Simulation summary

Ga6AlN2P5 in Cm, Ge substituting for Ga (site 3 of 6), 1 in 12 by HSE06 => calculated width of the largest electronic gap close to EF 1.488 eV, calculated ε(lowest unoccupied) − ε(highest occupied) 0.000 eV
rhombohedral silver(I) nitrate in R-3c, no. 167, neutral missing O atom, 30-atom supercell by HSE06 => calculated width of the largest electronic gap close to EF 3.659 eV, calculated ε(lowest unoccupied) − ε(highest occupied) 3.659 eV
ZnIn6GeN8 in Pm by HSE06 => calculated width of the largest electronic gap close to EF 0.888 eV, calculated ε(lowest unoccupied) − ε(highest occupied) 0.888 eV
alpha-CuSr2B2O6 by r²SCAN => calculated width of the largest electronic gap close to EF 2.249 eV, calculated ε(lowest unoccupied) − ε(highest occupied) 1.565 eV
YAgHfS4 in Imma by HSE06 => calculated width of the largest electronic gap close to EF 1.667 eV, calculated ε(lowest unoccupied) − ε(highest occupied) 1.667 eV
orthorhombic LaO2 in Immm, no. 71 by PBEsol => calculated width of the largest electronic gap close to EF 2.837 eV, calculated ε(lowest unoccupied) − ε(highest occupied) 2.837 eV
MgCdZn2O4 in I-4, Ge substituting for Cd, 1 in 5 by HSE12s => calculated width of the largest electronic gap close to EF 2.572 eV, calculated ε(lowest unoccupied) − ε(highest occupied) 0.000 eV
tetragonal InCs2F5 in P4/mmm, no. 123 by evGW0@r2SCAN => calculated width of the largest electronic gap close to EF 9.230 eV, calculated ε(lowest unoccupied) − ε(highest occupied) 9.230 eV
monoclinic Zn6CdO7 in C2, no. 5 by PBEsol => calculated width of the largest electronic gap close to EF 0.369 eV, calculated ε(lowest unoccupied) − ε(highest occupied) 0.369 eV
tetragonal MnCsF4 in P4/n, no. 85 by HSE06 => calculated width of the largest electronic gap close to EF 4.061 eV, calculated ε(lowest unoccupied) − ε(highest occupied) 4.061 eV, maximum spin magnetic moment on a single atom 3.455 μB [measured: ordered moment 4 μB (for Mn, 2.2 K, neutron powder diffraction)]
triclinic Ga7N2P2As3 in P1, no. 1, neutral P antisite on the N site (site 1 of 2), 28-atom supercell by DD-RSH-CAM => calculated width of the largest electronic gap close to EF 1.305 eV, calculated ε(lowest unoccupied) − ε(highest occupied) 1.305 eV
TlCuMnSe2 in I-4m2, neutral Se vacancy, 25-atom cell by r2SCAN0 (remark: not the ground state) => calculated width of the largest electronic gap close to EF 1.817 eV, calculated ε(lowest unoccupied) − ε(highest occupied) 1.817 eV, total spin magnetic moment of the cell 25 μB, maximum spin magnetic moment on a single atom 4.618 μB
In2Al3N5 in R3m by HISS => calculated width of the largest electronic gap close to EF 2.854 eV, calculated ε(lowest unoccupied) − ε(highest occupied) 2.854 eV
monoclinic Al2Ga3As4Sb in Cm, no. 8, neutral missing Ga atom (site 2 of 3), 30-atom supercell by r²SCAN => calculated width of the largest electronic gap close to EF 1.207 eV, calculated ε(lowest unoccupied) − ε(highest occupied) 0.000 eV
monoclinic IrCs3F6 in C2/m, no. 12, neutral missing Cs atom (9-fold site), 30-atom supercell by r²SCAN => calculated width of the largest electronic gap close to EF 2.896 eV, calculated ε(lowest unoccupied) − ε(highest occupied) 0.000 eV